Simulation summary

1. Nb₂Ni₃Co [R3̄m]: DFT (PBEsol) (remark: without LO-TO splitting) ω_max(Γ) 397 cm⁻¹
2. Zn₂(TeO₃)F₂ [Pnma], at T = 300 K: DFT (r2SCAN) lattice contribution to the thermal conductivity along a within one grain of size 100 nm 1.7 W m⁻¹ K⁻¹, intragrain lattice thermal conductivity along b for a grain size of 100 nm 2.8 W m⁻¹ K⁻¹, lattice thermal conductivity κL of an individual 100 nm crystallite along the c axis 1.8 W m⁻¹ K⁻¹
3. CsAuO [I4/mmm]: r2SCAN+rVV10 and r2SCAN αe 1.97, conduction-band polaron binding energy 37 meV, m*_pol (electron) 0.46 m_0, valence-band Fröhlich constant 10.3, mean LO phonon frequency ωLO 18 meV
4. Sr₂LaCu₃O₆ [Cmcm]: DFT (r2SCAN) volumetric mass density 5.76 g cm⁻³, energy above the lowest-energy combination of other phases 85 meV atom⁻¹, cohesive energy per atom 5.07 eV atom⁻¹, DOS at the Fermi level 0.09 per eV per atom
5. Cd₂SiGeN₄ [I4̄]: PBEsol+D3(BJ) CdGeN₂–CdSiN₂ mixing energy (I4̄2d endmembers as reference) 3.805 meV atom⁻¹
6. Cs(H₂S)₂(SeH) [Pmc2₁]: hybrid DFT (HSE06) magnetic moment per atom 0.00 μB/atom
7. Sn₃O₄ [Pbam]: SCAN+rVV10 calculated direct band gap 1.111 eV
8. palmierite-type Ba₃V₂O₈: DFT (r2SCAN) volume 15.9 Å³ per atom; vs observed: volume 15.88 Å³/atom (diffraction)
9. K₂MgH₄ [I4/mmm], Al atom occupying a Mg lattice site: r2SCAN with HSE06 band edges no. of unpaired e⁻ (charge +1) 0.00, no. of unpaired e⁻ (charge 0) 1
10. tetragonal InGaAs₂(100) [zincblende (110)]/orthorhombic InBr(010) junction: r2SCAN+rVV10 with HSE06 band edges barrier height for holes going from InGaAs₂ to InBr 0.13 eV, barrier height for electrons going from InBr to InGaAs₂ -0.62 eV
11. Ta₃GeB₂ [P6₃/mmc]: DFT (r2SCAN) reflectivity at 450 nm 48 %, reflectivity at 550 nm 51 %, reflectivity at 633 nm 54 %, reflectivity at 650 nm 55 %
12. MgMn(SeO₄)₂ [I4̄m2]: r2SCAN+U electron effective mass m* 0.45 m_0
13. Ta₄BeGa [P4/mcc]: DFT (r2SCAN) volumetric mass density 14.14 g cm⁻³, energy above the lowest-energy combination of other phases -47 meV atom⁻¹, cohesive energy per atom 6.66 eV atom⁻¹, DOS at the Fermi level 0.52 per eV per atom
14. CeCu₂Zn₃ [P6/mmm]: DFT (r2SCAN) imaginary part of the interband dielectric function at 0.5 eV 81, imaginary part of the interband dielectric function at 0.75 eV 58, imaginary part of the interband dielectric function at 1 eV 40, imaginary part of the interband dielectric function at 1.25 eV 31, imaginary part of the interband dielectric function at 1.5 eV 23, imaginary part of the interband dielectric function at 2 eV 15
15. Ba₂CPNIBr [Pm], 2:2 superlattice: evGW0@r2SCAN energy at which optical absorption first reaches 10 per micrometre 4.817 eV, optical reflectivity at a wavelength of 589 nm 10.09 %, n(589 nm) 1.931, k at 589 nm 0.000, n(193 nm) 2.018, k at 193 nm 0.581
16. Y₈PdZn₂ [C2/m]: DFT (r2SCAN) volume 27.1 Å³ per atom
17. Ir₄Au₅Ni [P4/mmm]: DFT (PBEsol) magnetic moment per atom 0.03 μB/atom
18. ZrVI₆ [P3̄1m]: r2SCAN+D4 shear modulus μ 7 GPa, elastic modulus (E) 17 GPa
19. fcc Sr: LAK G (polycrystalline average) 4.68 GPa, isotropic modulus of elasticity E 12.4 GPa, ν (polycrystalline) 0.331, C11 14.9 GPa, C12 10.9 GPa, C13 10.9 GPa; vs observed: shear modulus 6.03 GPa (α (A1), 298 K), Young's modulus 15.7 GPa (fcc, 300 K, annealed), Poisson's ratio 0.28 (α (A1), 298 K), C11 14.7 GPa (single crystal, 298 K), C12 9.9 GPa (single crystal, 298 K)
20. Na₃AsS₃ [P2₁3], S vacancy: r2SCAN with HSE06 band edges no. of unpaired e⁻ (charge +2) 0.00, no. of unpaired e⁻ (charge +1) 1, no. of unpaired e⁻ (charge 0) 0.00
21. MoFeNiRh [I4̄m2]: DFT (r2SCAN) NN Mo–Fe separation 2.62 Å, NN Ni–Rh separation 2.62 Å
22. cementite-type Pd₃Si: B3LYP volume 15.3 Å³ per atom
23. KBN₂H₆ [P2₁], CB electrons: r2SCAN+SOC Seebeck coefficient at 600 K and a carrier concentration of 1e+18 cm⁻³ -687 μV K⁻¹, Seebeck coefficient at 600 K and a carrier concentration of 1e+19 cm⁻³ -489 μV K⁻¹, Seebeck coefficient at 600 K and a carrier concentration of 1e+20 cm⁻³ -293 μV K⁻¹, Seebeck coefficient at 600 K and a carrier concentration of 1e+21 cm⁻³ -117 μV K⁻¹
24. YTi2Pd9 [P4/mmm]: DFT (r2SCAN) Y 4d partial density of states at the Fermi level per eV per Y atom 0.12, Ti 3d partial density of states at the Fermi level per eV per Ti atom 0.32, Pd 4d partial density of states at the Fermi level per eV per Pd atom 0.031